Calculations on Cd3HgO4 (Pm-3m) with HSE06 yield a DOS near E_F (about ±0.4 eV) of 0.073 states/eV per atom, a highest Gamma-point phonon wavenumber of the calculated cell of 379.0 cm⁻¹ and a formation energy referenced to the Fm-3m phases of CdO and HgO of 7.642 meV per atom.
Calculations on V3Al2N (P4132) with r2SCAN (remark: metallic, and in good metals electrons carry most of the heat) yield a Pugh's ductility index (B/G) of 1.56, a longitudinal sound velocity of 8.66 km s⁻¹, a transverse elastic wave velocity v_t of 5.09 km s⁻¹, an average acoustic velocity of 5.64 km s⁻¹, a T_Debye of 735 K and a minimum lattice contribution to the thermal conductivity of 2.0 W/(m K).
With r2SCAN, we obtain for Pd₂AuGaO₅ (P2₁/m, No. 11) a formation enthalpy of -0.9 eV per atom.
Calculations on Tl₃PbCu₂F₉ (C2/m, No. 12) with r2SCAN yield an E_hull of 40 meV per atom, a crystal binding energy relative to isolated atoms of 3.65 eV per atom, a density of 7.62 g cm⁻³ and a formation enthalpy with spin-orbit coupling of -1.937 eV per atom.
With MACE-MPA-0+D3(BJ) (machine-learned potential), we obtain for Ba₃In₄O₉ (R3, No. 146) an elastic stiffness coefficient c44 of 30.31 GPa, a Poisson's ratio from the Hill-averaged bulk and shear moduli of 0.314, an aggregate compressional wave velocity V_P of 5.033 km s⁻¹, a transverse elastic wave velocity in the polycrystal of 2.621 km s⁻¹ and a Debye temperature Θ_D from the average sound velocity of 348.3 K.
Calculations on the Mössbauer hyperfine parameters of 99Ru in NiRu₂Al₃ (P4/mmm, No. 123) with r2SCAN yield a δ(Ru) relative to metallic Ru of -0.39 mm/s, a quadrupole coupling eQV_zz at the Ru site of 0.08 mm/s, a principal EFG component V_zz at the Ru site of 1.01 ×10²¹ V/m² and a Ru-site field-gradient asymmetry parameter of 0.00.
Calculations on MgO (P3m1, No. 156) with PET-OMat-S (machine-learned potential) yield a volume of 12 Å³/atom. Measurements on MgO (Fm-3m) find a volume of 9.35 Å³/atom (300 K, diffraction).
With HSE06, we obtain for a Zn self-interstitial in 6H-ZnS (P6₃mc, No. 186) (remark: further charges may be stable) an ε(2+/+) − E_v of 2.33 eV, an E_c − ε(2+/+) of 1.06 eV, an ε(+/0) − E_v of 2.47 eV and an E_c − ε(+/0) of 0.92 eV.